AlC$_2$PV$_4$ [P-6m2] | r²SCAN (remark: metallic, and in good metals electrons carry most of the heat) | electronic thermal conductivity by Wiedemann Franz at 300 K: 37 W/(m K) | bulk over shear modulus: 1.36 | longitudinal sound speed: 8.78 km/s | transverse sound speed: 5.35 km/s | mean sound speed: 5.91 km/s | Debye temperature: 781 K | minimum lattice thermal conductivity: 2.1 W/(m K)
LaAuAl [Imm2] | r²SCAN (remark: metallic, and in good metals electrons carry most of the heat) | electronic thermal conductivity by Wiedemann Franz at 300 K: 16 W/(m K) | bulk over shear modulus: 2.19 | longitudinal sound speed: 3.78 km/s | transverse sound speed: 2.01 km/s | mean sound speed: 2.25 km/s | Debye temperature: 233 K | minimum lattice thermal conductivity: 0.53 W/(m K)
HfV2B6 [P6/mmm] | r²SCAN (remark: metallic, and in good metals electrons carry most of the heat) | electronic thermal conductivity by Wiedemann Franz at 300 K: 65 W/(m K) | bulk over shear modulus: 1.16 | longitudinal sound speed: 8.88 km/s | transverse sound speed: 5.63 km/s | mean sound speed: 6.19 km/s | Debye temperature: 902 K | minimum lattice thermal conductivity: 2.7 W/(m K)
EuGe2-type barium disilicide | r²SCAN (remark: metallic, and in good metals electrons carry most of the heat) | electronic thermal conductivity by Wiedemann Franz at 300 K: 23 W/(m K) | bulk over shear modulus: 1.31 | longitudinal sound speed: 5.14 km/s | transverse sound speed: 3.16 km/s | mean sound speed: 3.49 km/s | Debye temperature: 353 K | minimum lattice thermal conductivity: 0.74 W/(m K) [expt.: BaSi2 (Pnma): longitudinal speed of sound 4.1 km/s (measured sound velocity), Debye temperature 260 K]
Ta-W compound TaW$_3$ [Fm-3m], for T = 300 K | r²SCAN (remark: metallic, and in good metals electrons carry most of the heat; the lattice part leaves out scattering by electrons, so may be too high) | electronic thermal conductivity by Wiedemann Franz at 300 K: 160 W/(m K) | lattice thermal conductivity: 130 W/(m K) | isotopically pure lattice thermal conductivity: 160 W/(m K) | lattice thermal conductivity in 100 nm grains: 49 W/(m K) | lattice thermal diffusivity: 54 mm²/s | isochoric heat capacity: 2.41 MJ/(m³ K) | heat capacity weighted anharmonic linewidth percent of frequency: 0.074
CuAu-type NiPt | r²SCAN (remark: metallic, and in good metals electrons carry most of the heat) | electronic thermal conductivity by Wiedemann Franz at 300 K (PBEsol): 170 W/(m K) | bulk over shear modulus: 2.34 | longitudinal sound speed: 4.78 km/s | transverse sound speed: 2.50 km/s | mean sound speed: 2.79 km/s | Debye temperature: 353 K | minimum lattice thermal conductivity: 0.98 W/(m K)
Sr-Ti-Ir compound SrTiIr [P4/nmm] | r²SCAN (remark: metallic, and in good metals electrons carry most of the heat) | electronic thermal conductivity by Wiedemann Franz at 300 K: 8.1 W/(m K) | bulk over shear modulus: 2.84 | longitudinal sound speed: 2.54 km/s | transverse sound speed: 1.24 km/s | mean sound speed: 1.39 km/s | Debye temperature: 140 K | minimum lattice thermal conductivity: 0.32 W/(m K)
Ti-W-Ru compound Ti$_3$WRu$_2$ [P4/mmm] | r²SCAN (remark: metallic, and in good metals electrons carry most of the heat) | electronic thermal conductivity by Wiedemann Franz at 300 K: 65 W/(m K) | bulk over shear modulus: 2.25 | longitudinal sound speed: 5.97 km/s | transverse sound speed: 3.15 km/s | mean sound speed: 3.53 km/s | Debye temperature: 427 K | minimum lattice thermal conductivity: 1.1 W/(m K)
scandium hafnium boride Sc$_2$HfB$_6$ [P6/mmm] | r²SCAN (remark: metallic, and in good metals electrons carry most of the heat) | electronic thermal conductivity by Wiedemann Franz at 300 K: 77 W/(m K) | bulk over shear modulus: 0.97 | longitudinal sound speed: 9.13 km/s | transverse sound speed: 6.02 km/s | mean sound speed: 6.59 km/s | Debye temperature: 912 K | minimum lattice thermal conductivity: 2.5 W/(m K)
barium copper antimonide BaCu$_2$Sb$_2$ [P4/nmm] | r²SCAN (remark: metallic, and in good metals electrons carry most of the heat) | electronic thermal conductivity by Wiedemann Franz at 300 K: 41 W/(m K) | bulk over shear modulus: 2.29 | longitudinal sound speed: 3.75 km/s | transverse sound speed: 1.97 km/s | mean sound speed: 2.20 km/s | Debye temperature: 228 K | minimum lattice thermal conductivity: 0.52 W/(m K) [expt.: BaCu2Sb2 (ThCr2Si2/CaBe2Ge2 intergrowth, I4/mmm): Debye temperature 246 K (single crystal, calorimetric, low-temperature heat capacity)]
La-Ni compound La$_7$Ni$_3$ [P6$_3$mc] | r²SCAN (remark: metallic, and in good metals electrons carry most of the heat) | electronic thermal conductivity by Wiedemann Franz at 300 K: 1.9 W/(m K) | bulk over shear modulus: 7.08 | longitudinal sound speed: 2.71 km/s | transverse sound speed: 0.94 km/s | mean sound speed: 1.06 km/s | Debye temperature: 104 K | minimum lattice thermal conductivity: 0.27 W/(m K)
ordered W$_{0.75}$Mo$_{0.25}$ [Immm] | r²SCAN (remark: metallic, and in good metals electrons carry most of the heat) | electronic thermal conductivity by Wiedemann Franz at 300 K: 140 W/(m K) | bulk over shear modulus: 2.02 | longitudinal sound speed: 5.50 km/s | transverse sound speed: 3.00 km/s | mean sound speed: 3.34 km/s | Debye temperature: 396 K | minimum lattice thermal conductivity: 1.0 W/(m K)
hafnium aluminum arsenide Hf$_4$AlAs [I422] | r²SCAN (remark: metallic, and in good metals electrons carry most of the heat) | electronic thermal conductivity by Wiedemann Franz at 300 K: 23 W/(m K) | bulk over shear modulus: 1.51 | longitudinal sound speed: 4.67 km/s | transverse sound speed: 2.77 km/s | mean sound speed: 3.07 km/s | Debye temperature: 340 K | minimum lattice thermal conductivity: 0.79 W/(m K)